First-principles data

At the PBEsol level, RbCaSbCl6 [P312] shows a static dielectric constant κ of 8.2.
According to r2SCAN, Cu2MgSiSeS3 [Cm] has a static dielectric constant κ of 8.5.
At the PBEsol level, potassium aurate [Cmcm] (-0.75% equibiaxial strain in (001)) shows a static dielectric constant κ of 6.2.
At the PBEsol level, Mg₃CdZn₂Se₆ [P3m1] (remark: doubtful) shows a static dielectric constant κ of 8.9.
According to r²SCANh, CuTaO₃ [R3̄c] has a static dielectric constant κ of 228.7.
At the r2SCAN level, Cd2Sn3O8 [C2/m] (at 1.5 GPa) shows a static dielectric constant κ of 9.9.
According to r2SCAN, magnesium silicon arsenide [Pna2₁] has a static dielectric constant κ of 10.7.
At the r²SCAN and HSE06 level, GdZnAsO [P4/nmm] shows a static dielectric constant κ of 24.6.
According to r2SCAN, Li₈N₂Se [I4₁md] has a static dielectric constant κ of 18.6.
At the r²SCAN+rVV10 level, InSe₂ [C2/m] shows a static dielectric constant κ of 14.2.
At the r2SCAN level, MgHf2O5 [Cmcm] shows a static dielectric constant κ of 11.7.
At the r²SCAN+U and PBEsol+U level, KW₃Cl₉ [P3̄1m] shows a static dielectric constant κ of 6.2.
At the PBEsol level, Ba₂LaSbO₆ [R3̄] (-1.5% equibiaxial strain in (0001)) shows a static dielectric constant κ of 25.3. When unstrained Ba2LaSbO6 (R-3) is measured, the static permittivity is 15.8 (polycrystal, resonant modes of a filled microwave cavity).
At the r²SCAN+U and PBEsol+U level, V4SiSe4S4 [F-43m] shows a static dielectric constant κ of 13.0.
At the r2SCAN level, potassium pentafluoroaluminate [P4/mmm] shows a static dielectric constant κ of 5.2.
According to r2SCAN, chalcopyrite GaAlAs2 [I-42d] has a static dielectric constant κ of 11.7.
According to r²SCAN0, tetragonal yttrium orthophosphate has a static dielectric constant κ of 8.0. In experiments on it, the static permittivity is 8.1 (xenotime, natural mineral).
According to r2SCAN, RbLaTa2O7 [P4/mmm] has a static dielectric constant κ of 39.3.
According to r²SCAN, with HSE06's ε∞, Mn3PaO6 [P1] has a static dielectric constant κ of 17.3.
At the r²SCAN+U and HSE06 level, calcite-type ferric borate shows a static dielectric constant κ of 13.9.
According to r2SCAN, RbPbIO₆ [P6₃22] has a static dielectric constant κ of 8.0.
At the r2SCAN level, Rb₂PoI₆ [I4/m] shows a static dielectric constant κ of 9.1.
At the PBEsol level, MgZnGeO4 [Imma] shows a static dielectric constant κ of 10.9.
According to r2SCAN, yttrium zirconate [C2/m] has a static dielectric constant κ of 10.8.
According to PBEsol, M'-type yttrium tantalate ((010) in-plane biaxial strain of -1.5%, no out-of-plane cell relaxation) has a static dielectric constant κ of 15.4.
According to PBEsol, Ba3SrAu2O4I2 [Cm] has a static dielectric constant κ of 9.1.
At the PBEsol level, lanthanum zirconate [C2/m] shows a static dielectric constant κ of 12.2. In experiments on La2Zr2O7 (Fd-3m), the static permittivity is 25 (ceramic).
According to r²SCAN and r²SCAN+rVV10, AgBi2SbS6 [R3] has a static dielectric constant κ of 30.7.
At the r²SCAN and r²SCAN+rVV10 level, Mg2CdZn2Se5 [Imm2] shows a static dielectric constant κ of 8.3.
At the r2SCAN level, K₂Zr(NH₂)₆ [R3̄c] shows a static dielectric constant κ of 21.7.
According to r2SCAN, kieserite-type MgSeO₄·H₂O has a static dielectric constant κ of 5.8.
At the r2SCAN level, Li₅PS [P4/mmm] shows a static dielectric constant κ of 14.9.